Calculated properties

Calculations on Ra₃SrSe₄ in No. 65 (in the Ra₃SrS₄ lattice) with HSE06 yield a calculated lowest direct band-gap energy E_dir of 2.738 eV.

In the lab, unstrained CsK2Sb (Fm-3m) shows a band gap of 1.0 eV. Calculations on CsK2Sb in Fm-3m (-2% biaxial strain in the (001) plane) with DD-RSH-CAM yield a calculated lowest direct band-gap energy E_dir of 1.726 eV.

With r2SCAN, we obtain for Ca₃GeO₅ in No. 215 (-1.5% (001) biaxial strain) a calculated lowest direct band-gap energy E_dir of 3.176 eV.

With HSEsol, we obtain for LiBaP in No. 194 a calculated lowest direct band-gap energy E_dir of 1.600 eV.

Calculations on RbK₂Cl₃ in No. 71 with r2SCAN yield a calculated lowest direct band-gap energy E_dir of 5.707 eV.

Calculations on Ca₃Mg₂Cu₂As₄ in No. 164 with LDA yield a calculated lowest direct band-gap energy E_dir of 0.494 eV.

Calculations on a two-dimensional structure of HfZrS₂Se₂ in No. 11 (1-layer slab) with HSE06+D3 yield a calculated lowest direct band-gap energy E_dir of 1.572 eV.

With GLLB-SC, we obtain for Mg₆Zn₃HgS₂Te₈ in No. 8 a calculated lowest direct band-gap energy E_dir of 1.261 eV.

Calculations on TeAsCl in No. 186 with rVV10 yield a calculated lowest direct band-gap energy E_dir of 0.851 eV.

Calculations on the (110) surface plane of CsBaIrH₆ in No. 216 (8.8 Å thick) with vdW-DF yield a calculated lowest direct band-gap energy E_dir of 2.391 eV.

With PBEsol, we obtain for Ba2Ca2PBiS in I4mm a calculated lowest direct band-gap energy E_dir of 0.318 eV.

With Hartree-Fock, we obtain for SrAg₂GeS₄ in No. 31 (+3% (100) biaxial strain) a calculated lowest direct band-gap energy E_dir of 9.207 eV.

In experiments on Sr2SnO4 (Cmce) at ambient pressure, the optical gap is 4.6 eV (roughly, at an unstated temperature, by optical absorption). Calculations on Ruddlesden-Popper Sr₂SnO₄ in No. 139 (at p = 6 GPa) with r2SCANh yield a calculated lowest direct band-gap energy E_dir of 5.253 eV.

Calculations on CdPb₂SeTe₂ in No. 119 (in the CdHg₂SeTe₂ lattice) with r2SCAN yield a calculated lowest direct band-gap energy E_dir of 0.542 eV.

Experiment gives ZrSe2 (P-3m1) a smallest direct gap of 1.61 eV. Calculations on ZrSe₂ in No. 166 with PBEsol0 yield a calculated lowest direct band-gap energy E_dir of 2.469 eV.

With SCAN0, we obtain for Ge₂N₂O in No. 44 a calculated lowest direct band-gap energy E_dir of 5.516 eV.

With DD-RSH-CAM, we obtain for SrPtCl₆ in No. 166 a calculated lowest direct band-gap energy E_dir of 3.778 eV.

With HSE06, we obtain for TlNa₂CuO₂ in No. 107 a calculated lowest direct band-gap energy E_dir of 0.764 eV.

Calculations on PbCd3S4 in Cm (+1% biaxial strain in the (100) plane) with GLLB-SC yield a calculated lowest direct band-gap energy E_dir of 2.800 eV.

Calculations on the (110) surface plane of Li₂O in No. 225 (4.9 Å thick) with GW (G0W0 from PBE) (remark: doubtful) yield a calculated lowest direct band-gap energy E_dir of 5.858 eV.

Calculations on tetragonal zircon BiVO₄ (uniaxial strain ∥ [001]: +3%) with HSE06 yield a calculated lowest direct band-gap energy E_dir of 3.685 eV.

With mBEEF, we obtain for the (010) surface plane of In₂Al₃As₅ in No. 8 (8.3 Å thick) a calculated lowest direct band-gap energy E_dir of 1.785 eV.

When Ga0.5In0.5P (alloy, F-43m) is measured, the band gap is 1.9 eV (298 K, direct, random alloy (disordered Ga/In)). Calculations on InGaP₂ in No. 156 with r2SCAN yield a calculated lowest direct band-gap energy E_dir of 1.026 eV.

With HSE06+D3(BJ), we obtain for ZrTiTe₄Br₄ in No. 5 a calculated lowest direct band-gap energy E_dir of 0.536 eV and a direction-averaged hole mass mh (harmonic mean) of 0.741 m₀.

With M05-2X, we obtain for TeS2 in C2 (+6.75% shear strain between [001] and [010]) a calculated lowest direct band-gap energy E_dir of 4.796 eV.

Calculations on BaPbHgO₂Br₂ in No. 8 with r2SCAN+rVV10 yield a calculated lowest direct band-gap energy E_dir of 3.173 eV.

Calculations on Cs₂SiAsP in No. 46 with HSE06 yield a calculated lowest direct band-gap energy E_dir of 2.339 eV and a direction-averaged hole mass mh (harmonic mean) of 0.764 m₀.

With sX-LDA, we obtain for Ba₂Sr₂Se₃Te in No. 47 (+1% (001) biaxial strain) a calculated lowest direct band-gap energy E_dir of 2.254 eV.

Calculations on CO₂ phase III (at p = 2 GPa) with DD-r2SCANH yield a calculated lowest direct band-gap energy E_dir of 12.46 eV.

With vdW-DF3-opt1, we obtain for CF₄ in No. 15 (at p = 8 GPa) a calculated lowest direct band-gap energy E_dir of 10.15 eV.

With WC, we obtain for LuF₃ in No. 221 (uniaxial strain ∥ [001]: +1.2%) a calculated lowest direct band-gap energy E_dir of 6.715 eV.

In experiments on AlSb (F-43m), the smallest direct gap is 2.22 eV (zincblende). Calculations on cubic AlSb with PBEsol+D3(BJ) yield a calculated lowest direct band-gap energy E_dir of 1.760 eV.